| Crystal | Symmetry | Case | experimental value | Method | Remark | Result |
|---|---|---|---|---|---|---|
| rhombohedral ordered Sc0.5In0.5N | R-3m, #166 | - | - | DFT-LDA | - | mh* (harmonic average over directions) 0.414 m_e |
| VCrIr6 | Fm-3m | - | - | GGA-PBEsol | - | net magnetic moment μ 0.17 μB per atom |
| triclinic WICl | P1, #1 | without spin polarization | - | r2SCAN+rVV10 | - | ρ 6.97 g/cm^3; energy of cohesion 4.28 eV per atom |
| tetragonal SrRh2P2 | I4/mmm, #139 | - | - | vdW-DF-cx | - | average volume per atom 18.1 A^3/atom |
| tetragonal ordered W0.25Mo0.75 | P4/mmm, #123 | - | - | r2SCAN meta-GGA | - | room-temperature resistivity 6.4 micro-ohm cm |
| BiInN2 | R-3m | - | - | SCAN | - | calculated band-gap energy 0.00 eV |
| rhombohedral YBr (yttrium monobromide) | R-3m, #166 | - | - | r2SCAN+D4 | - | ρ 4.53 g/cm^3; E_compound − E_competing phases 7 meV atom⁻¹; total density of states (TDOS) at EF 0.57 per eV per atom |
| monoclinic Li3NiF6 | C2/m, #12 | - | - | r2SCAN+U | the magnetic order is undecided | net magnetic moment μ 0.10 μB per atom |
| CaGaBr3 | R-3 | - | - | vdW-DF3-opt2 | - | net magnetic moment μ 0.00 μB per atom |
| beta-lithium aluminide | Fd-3m, #227 | ε_[111] = -3%, uniaxial | - | r2SCAN meta-GGA | - | average volume per atom 15.5 A^3/atom |
| cubic lithium antimonide | - | ε_[110] = +1.6%, uniaxial | Li3Sb (Fm-3m): smallest direct gap = 3.1 eV (film, optical) | PBE0@PBE | - | calculated Eg (direct) 3.674 eV |
| orthorhombic Ta3VC4 | Cmmm, #65 | - | - | GGA-PBEsol | - | frequency of the lowest Γ-point optical mode (negative values denote imaginary frequencies) 67.45 1/cm |